Calculated properties

FeGeO3 [Cmcm] / r2SCAN / volume 9.4 Å3/atom [measured: FeGeO3 (C2/c): volume 11.36 Å³/atom (diffraction)]
Ca2Pt2P [C2/c] / r2SCAN / volume 20.0 Å3/atom
Cu3Au3Ta2Te8 [R3m] / r2SCAN / volume 28.7 Å3/atom
TiAsTe [Immm] / r2SCAN / volume 20.3 Å3/atom [measured: volume 20.00 Å³/atom (153 K, diffraction)]
TiWP2 [P-3m1] / HSE06 / volume 14.4 Å3/atom
tetragonal TaNi3, -3.6% biaxial strain in the (001) plane / HSE06 / volume 11.5 Å3/atom [measured: unstrained TaNi3 (I4/mmm): volume 12.26 Å³/atom (diffraction)]
AlBN2 [P3m1] / LDA / volume 8.0 Å3/atom
LiLaHf2N4 [Cmcm], no spin / r2SCAN / volume 12.3 Å3/atom